Calculated properties

formula; symmetry; theory; result; experiment
orthorhombic barium dihydride; -; derived from G0W0 from HSE06; E_g(G0W0) − E_g(HSE06) 1.26 eV; -
potassium monoferrite; P41212, #92; r2SCAN+U; "maximum local moment m_max 3.68 μB; magnetization 0.00 T; E(lowest non-FM order) − E(FM) -319 meV per magnetic atom"; KFeO2 (Pbca): ordered moment 3.91 μB (for Fe, neutron powder diffraction)
H1 K3 S1; R-3c, #167; r2SCAN; "mass density 1.87 g cm⁻³; decomposition energy ΔE_d (compound minus competing phases) 51 meV atom⁻¹; cohesive energy 2.39 eV atom⁻¹"; -
Pb2SeI2; R-3m; r2SCAN+rVV10; net magnetization 0.00 μ_B/atom; -
SnSbSF3; P1; r2SCAN; decomposition energy ΔE_d (compound minus competing phases) 73 meV atom⁻¹; -
O6 Re1 Sr2 Ti1; P4/mcc, #124; r2SCAN+U; "mass density 6.86 g cm⁻³; DOS(E_F) 0.043 per eV per atom"; -
As1 Ca2 O6 Sc1; I4/m, #87; r2SCAN; computed energy gap 4.02 eV; -
Li9 Mn4 O16 Ti3; R3, #146; r2SCAN; "mass density 3.99 g cm⁻³; decomposition energy ΔE_d (compound minus competing phases) 34 meV atom⁻¹; cohesive energy 5.23 eV atom⁻¹"; -